Simulation summary

At the r²SCAN level, Ga6YCa5 (Immm) shows a volume of 24.0 A^3/atom. At the PET-OMAD-S (machine-learned potential) level, WB2 (R-3m) shows a volume of 9.1 A^3/atom. As measured, WB2 (P6/mmm) has a volume of 8.03 Å³/atom (diffraction). At the r2SCAN+rVV10 level, tellurium tetraiodide (P-1) shows a volume of 41.5 A^3/atom. According to r²SCAN, HfP4S12 (I4_1/a) has a volume of 23.7 A^3/atom. According to HSE06, Zn2SnS4 (I-4) has a volume of 22.8 A^3/atom. According to r²SCAN, In2AlGaN3As (P3m1) (1 + 1 superlattice) has a volume of 15.8 A^3/atom. At the HSE06 level, Ti7Ge (Pm-3) shows a volume of 16.7 A^3/atom. At the PBE0 level, vacancy-ordered double perovskite cesium tin(IV) iodide shows a volume of 47.3 A^3/atom. As measured, Cs2SnI6 (Fm-3m) has a volume of 43.67 Å³/atom (293 K, diffraction). At the PET-OMAD-S+D3(BJ) (machine-learned potential) level, PbMg4SiO8 (P3m1) shows a volume of 11.3 A^3/atom. According to r²SCAN, CoDySi (Pnma) has a volume of 16.5 A^3/atom. As measured, it has a volume of 16.86 Å³/atom (diffraction). According to r2SCAN+rVV10, Mg4LaZn (P4/mmm) has a volume of 23.0 A^3/atom. At the rMS-RPBEl level, L21 InCu2Sc shows a volume of 16.3 A^3/atom. Experiment gives InCu2Sc (Fm-3m) a volume of 16.09 Å³/atom (diffraction). At the r²SCAN level, FePt6Cu (P4/mmm) shows a volume of 14.5 A^3/atom. At the r2SCAN+rVV10 level, Sn2SbSe (R-3m) shows a volume of 27.3 A^3/atom. According to revPBE, lead(II) oxide (P4/nmm) (remark: it relaxed far from the starting structure) has a volume of 36.4 A^3/atom. When it is measured, the volume is 19.63 Å³/atom (78 K, diffraction). According to r²SCAN, Ga2Au2Sr (I4/mmm) has a volume of 21.6 A^3/atom. According to PET-OMat-S (machine-learned potential), W2TiTa (Pm-3m) has a volume of 16.6 A^3/atom. According to HSE06, Ru2TiCN2 (Cm) (remark: doubtful: it relaxed to a cell whose proportions differ from the given one's by over 8%) has a volume of 10.1 A^3/atom. According to r²SCAN, Fe4DyB (P6/mmm) has a volume of 13.0 A^3/atom. According to SevenNet-l3i5 (machine-learned potential), Co2Ni2CuAl5 (P2/m) has a volume of 12.1 A^3/atom. According to r²SCAN, TiSiC2 (P6_3mc) (-4.5% biaxial strain in the (10-10) plane) has a volume of 11.0 A^3/atom. At the r²SCAN level, tantalum nitride (I4_1md) shows a volume of 10.8 A^3/atom. In the lab, TaN (P6/mmm) shows a volume of 11.28 Å³/atom (diffraction). At the MACE-MPA-0 (machine-learned potential) level, AlCoIrTa (R3m) shows a volume of 14.2 A^3/atom. At the WC level, Mg2LiInSe4 (Cm) shows a volume of 26.4 A^3/atom.